Sn7Se5Te2 in R-3m, No. 166, +2.25% shear strain between [11-20] and [0001] / GGA-PBEsol (remark: without LO-TO splitting) / maximum zone-center phonon frequency (no LO-TO splitting): 154 cm^-1
La3AuSiSe7 in P63, No. 173 / r2SCAN+rVV10 (remark: without LO-TO splitting) / maximum zone-center phonon frequency (no LO-TO splitting): 440 cm^-1
YCuZnP2 in P3m1 / r²SCAN (remark: without LO-TO splitting) / maximum zone-center phonon frequency (no LO-TO splitting): 339 cm^-1
BaVAs2O8 in P21/c, No. 14 / r2SCAN+U (remark: without LO-TO splitting) / maximum zone-center phonon frequency (no LO-TO splitting): 1048 cm^-1
InGa2Al2Sb5 in I-4m2, No. 119 / r²SCAN (remark: without LO-TO splitting) / maximum zone-center phonon frequency (no LO-TO splitting): 333 cm^-1
ScSnF7 in P21, No. 4 / r²SCAN (remark: without LO-TO splitting) / maximum zone-center phonon frequency (no LO-TO splitting): 650 cm^-1
Na2ZnCl4 in Cmmm, No. 65 / GGA-PBEsol (remark: without LO-TO splitting) / maximum zone-center phonon frequency (no LO-TO splitting): 232 cm^-1
In2ZnZrN4 in Pm, No. 6 / MACE-MPA-0 (machine-learned potential) (remark: without LO-TO splitting) / maximum zone-center phonon frequency (no LO-TO splitting): 599 cm^-1
YVN2 in P63/mmc, No. 194, on the lattice of YNbN2 / HSE (remark: without LO-TO splitting) / maximum zone-center phonon frequency (no LO-TO splitting): 649 cm^-1
MgZnSe2 in R-3m, No. 166 / WC (remark: without LO-TO splitting) / maximum zone-center phonon frequency (no LO-TO splitting): 280 cm^-1
MgFeRhO4 in P4122, No. 91 / r2SCAN+U (remark: without LO-TO splitting) / maximum zone-center phonon frequency (no LO-TO splitting): 641 cm^-1
PbSnSe2 in R3m / r²SCAN (remark: without LO-TO splitting) / maximum zone-center phonon frequency (no LO-TO splitting): 167 cm^-1
HoBi2O4Br in P4/mmm, No. 123 / r²SCAN (remark: without LO-TO splitting) / maximum zone-center phonon frequency (no LO-TO splitting): 550 cm^-1
IrCo2Si3 in P4/mmm / PET-OMAD-S (machine-learned potential) (remark: without LO-TO splitting) / maximum zone-center phonon frequency (no LO-TO splitting): 408 cm^-1
Pb2HgSTe2 in P-3m1, No. 164 / PET-OMat-S (machine-learned potential) (remark: without LO-TO splitting) / maximum zone-center phonon frequency (no LO-TO splitting): 163 cm^-1
O1-NiO2 in P-3m1 / MACE-MPA-0+D3(BJ) (machine-learned potential) (remark: doubtful: it relaxed to a cell whose proportions differ from the given one's by over 8%; without LO-TO splitting) / maximum zone-center phonon frequency (no LO-TO splitting): 612 cm^-1
Rb2CdO2 in Ibam, No. 72 / BEEF-vdW (remark: without LO-TO splitting) / maximum zone-center phonon frequency (no LO-TO splitting): 384 cm^-1
RbCuBr3 in I4/mmm / r2SCAN+rVV10 (remark: without LO-TO splitting) / maximum zone-center phonon frequency (no LO-TO splitting): 269 cm^-1
4H-SiC, -1.5% biaxial strain in the (11-20) plane / GGA-PBEsol (remark: without LO-TO splitting) / maximum zone-center phonon frequency (no LO-TO splitting): 938 cm^-1 [experiment: unstrained SiC (3C (zinc blende), F-43m): highest zone-centre phonon = 797.5 cm⁻¹ (292 K, FTIR reflectance)]
InGaSe2I2 in Cm, No. 8, -0.75% biaxial strain in the (010) plane / rVV10 (remark: without LO-TO splitting) / maximum zone-center phonon frequency (no LO-TO splitting): 238 cm^-1
Mn3SnO8 in P63mc, No. 186 / r2SCAN+U (remark: without LO-TO splitting) / maximum zone-center phonon frequency (no LO-TO splitting): 779 cm^-1
TiMnIrGe in F-43m, No. 216 / r²SCAN (remark: without LO-TO splitting) / maximum zone-center phonon frequency (no LO-TO splitting): 265 cm^-1
NbSi2 in Cmcm, No. 63 / HSE (remark: without LO-TO splitting) / maximum zone-center phonon frequency (no LO-TO splitting): 446 cm^-1
stannite-type Cu2HgSnSe4 / r²SCAN (remark: without LO-TO splitting) / maximum zone-center phonon frequency (no LO-TO splitting): 229 cm^-1
Ge3SiO8 in P3221, No. 154 / r²SCAN (remark: without LO-TO splitting) / maximum zone-center phonon frequency (no LO-TO splitting): 1061 cm^-1
LiAgGa2S4 in I-42m, No. 121, +2.4% biaxial strain in the (001) plane / HISS (remark: without LO-TO splitting) / maximum zone-center phonon frequency (no LO-TO splitting): 388 cm^-1
ScGaAl2N4 in Cmmm / PET-OMat-S (machine-learned potential) (remark: without LO-TO splitting) / maximum zone-center phonon frequency (no LO-TO splitting): 725 cm^-1